{"compound": "GaCo2Fe", "space_group": "P4/mmm", "measured": "GaCo2Fe (Fm-3m): saturation moment per atom 1.3 μB (low temperature compared to Tc, SQUID magnetometry)", "method": "MS-PBEl", "net moment [μB/atom]": 1.2}
{"compound": "Ni2CoHf2MgSb3", "space_group": "P3m1", "method": "r²SCAN", "net moment [μB/atom]": 0.0}
{"compound": "TmAuGe", "space_group": "P63mc", "method": "PBEsol", "net moment [μB/atom]": 0.5}
{"compound": "FeCuSi2N4", "space_group": "Pc", "method": "r2SCAN+rVV10", "net moment [μB/atom]": 0.0}
{"compound": "Ti2GdNaO6", "space_group": "Pmn2_1", "method": "r2SCAN+U", "remark": "the magnetic order is undecided", "net moment [μB/atom]": 0.7}
{"compound": "ZnBa3O", "space_group": "Pm-3m", "method": "r2SCAN+rVV10", "net moment [μB/atom]": 0.0}
{"compound": "Nb2IrCo3", "space_group": "R-3m", "system": "on the lattice of Zr2IrCo3", "method": "HISS", "net moment [μB/atom]": 1.0}
{"compound": "MoLi2Ag2O4", "space_group": "C2/m", "system": "on the lattice of Na2Li2MoO4", "method": "r²SCAN", "net moment [μB/atom]": 0.1}
{"compound": "Sc4TiN5", "space_group": "I4/mmm", "method": "r2SCAN+rVV10", "net moment [μB/atom]": 0.0}
{"compound": "Zn5NiTi2(100) surface", "space_group": "I4/mmm", "system": "7.7 Å film", "method": "PBEsol", "remark": "doubtful", "net moment [μB/atom]": 0.2}
{"compound": "Fe6SiC2F6", "space_group": "P-31m", "method": "r2SCAN+rVV10", "net moment [μB/atom]": 1.3}
{"compound": "AgGa3B4O12", "space_group": "R32", "method": "r²SCAN", "net moment [μB/atom]": 0.1}
{"compound": "MnZnO3", "space_group": "R-3", "method": "r2SCAN+U", "net moment [μB/atom]": 0.6}
{"compound": "InCr(BO3)2", "space_group": "R-3", "method": "r2SCAN+U", "remark": "the magnetic order is undecided", "net moment [μB/atom]": 0.3}
{"compound": "PtCo2Fe5", "space_group": "R3m", "system": "+4.5% biaxial strain in the (0001) plane, other dimensions held", "method": "HSE06", "net moment [μB/atom]": 2.5}
{"compound": "CsTl2NpBr6", "space_group": "P21/c", "method": "r2SCAN+U", "net moment [μB/atom]": 0.4}
{"compound": "RbB4N4", "space_group": "P-6m2", "method": "r²SCAN", "net moment [μB/atom]": 0.0}
{"compound": "Ni5RhCo5", "space_group": "P1", "method": "PBEsol", "remark": "doubtful", "net moment [μB/atom]": 1.1}
{"compound": "Mn8Ba8O21", "space_group": "Pm", "method": "HSE06", "net moment [μB/atom]": 0.0}
{"compound": "PuCuCl4", "space_group": "C2/c", "method": "r2SCAN+rVV10", "net moment [μB/atom]": 0.8}
{"compound": "Fe9Ti7O24", "space_group": "P1", "method": "r2SCAN+U+rVV10", "remark": "the magnetic order is undecided", "net moment [μB/atom]": 0.7}
{"compound": "CuHgO5S", "space_group": "C2/c", "method": "r²SCAN", "net moment [μB/atom]": 0.0}
{"compound": "HfCrN2", "space_group": "R-3m", "method": "r²SCAN", "net moment [μB/atom]": 0.5}
{"compound": "full-Heusler Co2MnGe", "system": "+1.6% uniaxial strain along [111], other dimensions held", "measured": "unstrained Co2MnGe (Fm-3m): saturation moment per atom 1.278 μB (saturation magnetisation)", "method": "r²SCAN", "net moment [μB/atom]": 1.3}